orthorhombic Ag2SiS3 (Cmc21, orthorhombic)
functional: hybrid DFT (HSE06)
volume: 21.6 Å³/atom

monoclinic BaLaSb2Te6 (P21/c, monoclinic)
functional: r²SCAN+rVV10
quadrupole coupling size (La): 16.7 MHz
highest NQR line (La): 3.38 MHz

SrHfTeO6 (P-31c)
functional: DFT (r2SCAN)
shear modulus: 46.4 GPa
Young's modulus: 120 GPa
Poisson ratio: 0.29
density: 6.13 g/cm³
hydrostatic bulk modulus: 84.5 GPa
universal anisotropy index: 1.1

tetragonal calcium gold antimonide (Ca8AuSb5) (I-4, tetragonal)
functional: r²SCAN+rVV10
electron effective mass: 1.50 m_e

monoclinic FeSbO2F2 (C2/c, monoclinic)
functional: r²SCAN+U and PBEsol+U
static dielectric constant: 19.5

tetragonal silicon disulfide, H interstitial, at the chemical potential limit most favorable to the defect
functional: r²SCAN with HSE06 band edges
formation energy with Fermi level at valence band top (charge +1): -0.43 eV
formation energy with Fermi level at valence band top (charge 0): 2.94 eV
formation energy with Fermi level at valence band top (charge -1): 4.75 eV

orthorhombic cesium rubidium indium bromide (CsRbInBr3) (Cmmm, orthorhombic)
functional: r²SCAN+rVV10
electron mass (along c): 0.47 m_e
electron mass (along a): 0.60 m_e

monoclinic BaMg2Si2O7 (C2/c, monoclinic)
functional: DFT (r2SCAN)
volume: 13.2 Å³/atom
experiment: volume = 13.19 Å³/atom (diffraction)